HSE run on plattnerite (lead dioxide), Sn at the Pb position, 1 out of 8 finished: computed widest gap in the density of states around EF = 0.558 eV, computed energy of the lowest unoccupied state relative to the highest occupied state = 0.558 eV; vs expt.: undoped PbO2 (β, P42/mnm): optical gap 1.7 eV
optB88-vdW run on triclinic ordered Ba1.5Ca2.5Cd (space group P1) finished: computed band gap Eg = 0.00 eV
r²SCAN run on tetragonal Ti2VRh (space group P4/mmm) finished: main component Vzz of the EFG tensor at Ti = 0.06 ×10²¹ V/m², asymmetry parameter of the electric field gradient at Ti = 0.00, modulus of the titanium nuclear quadrupole coupling e²Qq/h = 0.344 MHz, highest nuclear quadrupole resonance frequency of titanium = 0.074 MHz, main component Vzz of the EFG tensor at V = 4.22 ×10²¹ V/m², asymmetry parameter of the electric field gradient at V = 0.00
HISS+SOC run on hexagonal CaPtGe (space group P63/mmc) finished: computed band gap Eg = 0.00 eV
HSE run on monoclinic Ca2Ti3O8 (space group C2/m), Ti vacancy, Wyckoff position 4h (0, 0.27, 0.5) finished: transition level ε(4+/3+) measured down from the CBM = 3.34 eV
r²SCAN run on tetragonal CrFe4Rh5 (space group P4/mmm) finished: average Bader volume of Cr = 10.2 Å3, average Bader volume of Fe = 10.3 Å3, average Bader volume of Rh = 16.7 Å3
HSE run on rhombohedral BiFeO3 (space group R3c), Sb substituting for Fe, 1 in 8 finished: computed widest gap in the density of states around EF = 1.298 eV, total magnetization of the cell = 3 μB, maximum local spin moment = 4.140 μB
r²SCAN run on orthorhombic LaErO3 (space group Pnma) finished: modulus of rigidity = 71.5 GPa, Young's modulus = 186 GPa, Poisson's ratio (μ) = 0.30, ρ_calc = 7.89 g cm⁻³, hydrostatic bulk modulus = 152 GPa, A^U = 0.05
r²SCAN run on CaRhZnGe2 (space group I-4m2) finished: modulus of rigidity = 37.5 GPa, Young's modulus = 99.1 GPa, Poisson's ratio (μ) = 0.32, ρ_calc = 6.47 g cm⁻³, hydrostatic bulk modulus = 91.3 GPa, A^U = 0.30
r²SCAN+rVV10 shifted to the HSE06 gap run on monoclinic NpHCl5 (space group C2/c) finished: refractive index at 589 nm normal to the bc plane = 1.76, refractive index n along [010] at λ = 589 nm = 1.85, n (E ∥ c, λ = 589 nm) = 1.96
r²SCAN run on orthorhombic NbPtSi (space group Pnma) finished: ρ_calc = 11.52 g cm⁻³, mean nearest-neighbour distance = 2.486 Å, unit-cell edge length a = 6.463 Å, lattice parameter b = 3.820 Å, unit-cell edge length c = 7.385 Å, average distance from Nb to its 15 nearest neighbors = 2.978 Å; vs expt.: a = 6.411, b = 3.817, c = 7.356 Å (powder XRD, on the paper's own axes)
r²SCAN run on tetragonal Zr2SiP3 (space group P-4m2) finished: computed band gap Eg = 0.00 eV
r²SCAN run on orthorhombic W2Cr (space group Cmcm) (remark: metallic, and in good metals electrons carry most of the heat) finished: bulk modulus divided by modulus of rigidity = 2.07, longitudinal speed of sound = 5.56 km/s, transverse speed of sound = 3.02 km/s, mean sound velocity vm = 3.36 km/s, Debye temp. = 411 K, κ_min = 1.1 W m⁻¹ K⁻¹
r²SCAN+U run on triclinic Na2Co(SeO4)2·2H2O (space group P-1) finished: rms atomic displacement of sodium per Cartesian direction at 0 K = 0.074 Å, rms atomic displacement of cobalt per Cartesian direction at 0 K = 0.044 Å, rms atomic displacement of hydrogen per Cartesian direction at 0 K = 0.133 Å, rms atomic displacement of selenium per Cartesian direction at 0 K = 0.038 Å, rms atomic displacement of oxygen per Cartesian direction at 0 K = 0.065 Å
r²SCAN run on rhombohedral KCa3RhO6 (space group R-3c) finished: formation energy per atom = -2.21 eV atom⁻¹
r²SCAN run on trigonal ordered Ba0.5Ca0.5AuIn (space group P-3m1) finished: main component Vzz of the EFG tensor at Ba = -6.28 ×10²¹ V/m², asymmetry parameter of the electric field gradient at Ba = 0.00, modulus of the barium nuclear quadrupole coupling e²Qq/h = 35.8 MHz, highest nuclear quadrupole resonance frequency of barium = 17.9 MHz, main component Vzz of the EFG tensor at Ca = 1.12 ×10²¹ V/m², asymmetry parameter of the electric field gradient at Ca = 0.00
SG4 run on monoclinic PbH4O2Br2 (space group C2/m) finished: lowest Γ-point phonon frequency excluding acoustic modes (imaginary reported as negative) = 11.03 1/cm
r²SCAN run on tetragonal LaTc2Si2B (space group P4/mmm) finished: worst-axis ρ0λ = 55.7 ×10⁻¹⁶ Ω m²
r²SCAN+U shifted to the HSE06 gap run on orthorhombic CoTe2O5 (space group Pbcn) finished: photon energy hν at the 1 per micron onset of direct absorption = 3.66 eV, computed absorption onset relative to the band gap = 0.50 eV, photon energy hν at the 10 per micron onset of direct absorption = 4.14 eV, linear absorption coefficient (direct transitions, 589 nm) = 0.00 per μm, η_max of an ideal 0.5 μm thick solar cell (direct transitions only) = 1.1 %
r²SCAN run on tetragonal Sr2Pt7GaP3 (space group I-4m2) finished: width of the energy range where the principal components of Re ε differ in sign = 0.00 eV, mean imaginary dielectric constant ε₂ due to interband transitions at wavelengths of 800 to 2500 nm = 35
HSE run on CaPd3O4 (space group Pm-3n) finished: computed smallest direct band-gap energy Eg,dir = 0.34 eV, computed Eg^SOC = 0.26 eV, computed direct band gap with SOC = 0.26 eV; vs expt.: band gap 0.25 eV (cubic NaPt3O4-type, ceramic, transport measurements)
HSE06+SOC run on trigonal SnB2O3F2 (space group P31m), holes finished: S (600 K, doping 1e+18 cm⁻³) = 746 uV/K, S (600 K, doping 1e+19 cm⁻³) = 548 uV/K, S (600 K, doping 1e+20 cm⁻³) = 352 uV/K, S (600 K, doping 1e+21 cm⁻³) = 175 uV/K
r²SCAN run on herderite (CaBe(PO4)F) finished: stiffness coefficient c11 = 129 GPa, stiffness coefficient c12 = 56.1 GPa, stiffness coefficient c13 = 51.1 GPa, stiffness coefficient c22 = 192 GPa, stiffness coefficient c23 = 69.2 GPa, stiffness coefficient c33 = 218 GPa
r²SCAN run on Be3SiB2 (space group Ia-3) finished: magnetic moment per atom = 0.00 μB per atom
r²SCAN+rVV10 run on K2HfSeS2 (space group Cmcm) finished: main component Vzz of the EFG tensor at K = -1.35 ×10²¹ V/m², asymmetry parameter of the electric field gradient at K = 0.84, modulus of the potassium nuclear quadrupole coupling e²Qq/h = 1.97 MHz, highest nuclear quadrupole resonance frequency of potassium = 1.09 MHz, main component Vzz of the EFG tensor at Hf = 13.6 ×10²¹ V/m², asymmetry parameter of the electric field gradient at Hf = 0.44
r²SCAN run on Mg6Ir2Pt (space group P-3m1) finished: average Bader volume of Mg = 6.0 Å3, average Bader volume of Ir = 41.9 Å3, average Bader volume of Pt = 28.9 Å3
r²SCAN+rVV10 run on LiAuBr2 (space group R-3m) finished: energy above the hull (EAH) = 85 meV/atom, atomisation energy per atom = 2.95 eV atom⁻¹, ρ_calc = 6.01 g cm⁻³, spin-orbit-corrected formation energy per atom = -0.833 eV atom⁻¹
r²SCAN run on Cs2CuAgPo2 (space group P-4m2) finished: max. Γ phonon freq. (computed cell) = 102.9 1/cm
G0W0 from PBE run on tetragonal CsAuI3 perovskite (space group I4/mmm), at the r2SCAN+rVV10 geometry finished: computed band gap Eg = 0.82 eV; vs expt.: band gap 1.31 eV
r²SCAN run on tetragonal ordered MgSe0.5S0.5 (space group P-4m2), T = 300 K finished: lattice thermal conductivity along the a axis = 22 W m⁻¹ K⁻¹, κ_lat (b axis) = 22 W m⁻¹ K⁻¹, κL along c = 17 W m⁻¹ K⁻¹
r²SCAN run on orthorhombic copper(I) sulfide (space group Imm2) finished: absorptive part of the interband relative permittivity at 3 eV = 12, absorptive part of the interband relative permittivity at 5 eV = 8.2
r²SCAN run on hexagonal ordered ZrZnIn0.5Al0.5 (space group P-6m2) finished: mean imaginary dielectric constant ε₂ due to interband transitions at wavelengths of 800 to 2500 nm = 29